r²SCAN gives SrAuO2 in C2/m a calculated least direct gap of 2.10 eV and a calculated band gap with spin-orbit coupling of 1.80 eV.
HSE gives monoclinic Ag2CuMnO4 in P2/m, no. 10 a calculated least direct gap of 1.76 eV.
HSE gives orthorhombic C14H6CuN7 in C2221, no. 20 a calculated least direct gap of 3.36 eV and a calculated band gap with spin-orbit coupling of 3.23 eV.
BLYP predicts that spinel cobalt(II) chromite in Fd-3m, no. 227 has a calculated least direct gap of 0.87 eV. In the lab, CoCr2O4 (Fd-3m) shows a band gap of 2.5 eV (single crystal, 10 K, optical conductivity onset from reflectivity).
B3LYP gives monoclinic Na2Zn3(SeO3)4 in C2/c, no. 15 (r2SCAN-optimized structure) a calculated least direct gap of 5.60 eV.
HSE predicts that monoclinic Fe3O2F4 in C2, no. 5 has a calculated least direct gap of 1.34 eV.
HSE gives monoclinic Cu2HfTeSe2 in C2/m, no. 12 a calculated least direct gap of 0.87 eV, a calculated band gap with spin-orbit coupling of 0.74 eV and a calculated least direct gap with spin-orbit coupling of 0.86 eV.
HSE predicts that monoclinic K3Pu(PO4)2 in P21/m, no. 11 has a calculated least direct gap of 3.64 eV.
r2SCAN+rVV10 predicts that triclinic C14H32Gd2O28 in P-1, no. 2 has a calculated least direct gap of 4.37 eV.
HSE gives AlSiP in R3m a calculated least direct gap of 2.58 eV and a calculated band gap with spin-orbit coupling of 1.73 eV.
GW (G0W0@r2SCAN) predicts that NaNbN2 in R-3m has a calculated least direct gap of 2.07 eV, a quasiparticle weight at valence top of 0.74, a quasiparticle weight at conduction bottom of 0.76, a calculated band gap with spin-orbit coupling of 1.78 eV and a calculated least direct gap with spin-orbit coupling of 2.05 eV.
HSE gives Ba2LaBiO6 in I4/m a calculated least direct gap of 3.78 eV, a calculated band gap with spin-orbit coupling of 3.51 eV and a calculated least direct gap with spin-orbit coupling of 3.83 eV. Experimentally, Ba2LaBiO6 (C2/m) has a band gap of 1.6 eV (optical absorption). Experimentally, Ba2LaBiO6 (phase not stated) has an optical gap of 1.77 eV (powder, diffuse reflectance).
HSE gives Na2B2S5 in Pnma a calculated least direct gap of 3.71 eV and a calculated band gap with spin-orbit coupling of 3.71 eV.
HSE predicts that monoclinic Ba3Ga2Se6 in C2/c, no. 15 has a calculated least direct gap of 2.93 eV and a calculated band gap with spin-orbit coupling of 2.88 eV.
PBE0 predicts that tetragonal Cu2ZnSnSe4 (copper zinc tin selenide) in I-42m, no. 121 has a calculated least direct gap of 1.32 eV. When Cu2ZnSnSe4 (I-4) is measured, the band gap is 1.0 eV (direct).
BLYP gives cubic ZrTe3O8 in Ia-3, no. 206 a calculated least direct gap of 3.69 eV.